First-principles data

According to r2SCAN meta-GGA, cementite-type Cr3C (remark: without LO-TO splitting) has a highest-frequency Γ mode without LO–TO splitting of 672 cm⁻¹.

At the MACE-MPA-0 (machine-learned potential) level, InVO2 (space group R-3m, #166) (remark: without LO-TO splitting) shows a highest-frequency Γ mode without LO–TO splitting of 526 cm⁻¹.

At the r2SCAN meta-GGA level, LaSe2 (lanthanum diselenide) (space group Immm, #71) ((010) biaxial strain, ε = +2.25%) (remark: without LO-TO splitting) shows a highest-frequency Γ mode without LO–TO splitting of 287 cm⁻¹.

According to GGA-PBEsol, NiIrScMg (space group F-43m, #216) (remark: without LO-TO splitting) has a highest-frequency Γ mode without LO–TO splitting of 316 cm⁻¹.

At the MACE-MPA-0 (machine-learned potential) level, Mg2NbCu3 (space group P4/mmm) (remark: without LO-TO splitting) shows a highest-frequency Γ mode without LO–TO splitting of 237 cm⁻¹.

At the r2SCAN meta-GGA level, SnCu3 (space group I4/mmm, #139) (remark: without LO-TO splitting) shows a highest-frequency Γ mode without LO–TO splitting of 204 cm⁻¹.

According to vdW-DF3-opt1, GaK2H5 (space group P4/mmm, #123) (remark: without LO-TO splitting) has a highest-frequency Γ mode without LO–TO splitting of 1415 cm⁻¹.

At the PET-OMAD-S (machine-learned potential) level, W2TaZrC4 (space group P21/m, #11) (remark: without LO-TO splitting) shows a highest-frequency Γ mode without LO–TO splitting of 725 cm⁻¹.

According to GGA-PBEsol, In2AuCu2 (space group P3m1, #156) (remark: without LO-TO splitting) has a highest-frequency Γ mode without LO–TO splitting of 215 cm⁻¹.

According to GGA-PBEsol, scheelite-type calcium tungsten oxide (uniaxial strain ∥ [001]: +1%) (remark: without LO-TO splitting) has a highest-frequency Γ mode without LO–TO splitting of 906 cm⁻¹. When unstrained CaWO4 (scheelite, I41/a) is measured, the highest zone-centre phonon is 912 cm⁻¹ (single crystal, Raman, Ag mode).

At the GGA-PBEsol level, ordered AlP0.25As0.75 (space group Pm, #6) (remark: without LO-TO splitting) shows a highest-frequency Γ mode without LO–TO splitting of 407 cm⁻¹.

According to GGA-PBEsol, ZnGeSe3 (space group R-3, #148) (remark: without LO-TO splitting) has a highest-frequency Γ mode without LO–TO splitting of 254 cm⁻¹.

At the MACE-MPA-0 (machine-learned potential) level, Ca3Sb2P (space group P-62m, #189) (remark: without LO-TO splitting) shows a highest-frequency Γ mode without LO–TO splitting of 213 cm⁻¹.

At the DFT-LDA level, covellite CuS (space group P63/mmc) (remark: without LO-TO splitting) shows a highest-frequency Γ mode without LO–TO splitting of 456 cm⁻¹. Experiment gives CuS (hexagonal covellite, P63/mmc) a highest zone-centre phonon of 471 cm⁻¹ (film, Raman spectroscopy).

According to r2SCAN+U, TaTiNiO6 (space group P42nm, #102) (remark: without LO-TO splitting) has a highest-frequency Γ mode without LO–TO splitting of 823 cm⁻¹.

According to DFT-LDA, YCu2Al3 (space group P6/mmm) (remark: without LO-TO splitting) has a highest-frequency Γ mode without LO–TO splitting of 499 cm⁻¹.

According to r2SCAN meta-GGA, CaSrBa2S4 (space group P2/m, #10) (uniaxial strain ∥ [100]: +0.75%) (remark: without LO-TO splitting) has a highest-frequency Γ mode without LO–TO splitting of 251 cm⁻¹.

At the r2SCAN meta-GGA level, Ca3InAs2N (space group Immm) (remark: has imaginary modes; without LO-TO splitting) shows a highest-frequency Γ mode without LO–TO splitting of 508 cm⁻¹.

At the r2SCANh level, TmCuSe2 (space group P3m1) (remark: without LO-TO splitting) shows a highest-frequency Γ mode without LO–TO splitting of 215 cm⁻¹.

At the GFN1-xTB (tight binding) level, Ga4As2BiP (space group I-4, #82) (remark: without LO-TO splitting) shows a highest-frequency Γ mode without LO–TO splitting of 258 cm⁻¹.

According to GGA-PBEsol, PdCu2Ir2 (space group R-3m, #166) (remark: without LO-TO splitting) has a highest-frequency Γ mode without LO–TO splitting of 252 cm⁻¹.

At the SevenNet-l3i5 (machine-learned potential) level, Cd2SnSiAs4 (space group I-4) (remark: without LO-TO splitting) shows a highest-frequency Γ mode without LO–TO splitting of 320 cm⁻¹.

At the r2SCAN meta-GGA level, NaLiHgTe2 (space group I-4m2) (remark: without LO-TO splitting) shows a highest-frequency Γ mode without LO–TO splitting of 268 cm⁻¹.

According to GGA-PBEsol, SnHgCuLiS4 (space group I-4, #82) (remark: without LO-TO splitting) has a highest-frequency Γ mode without LO–TO splitting of 383 cm⁻¹.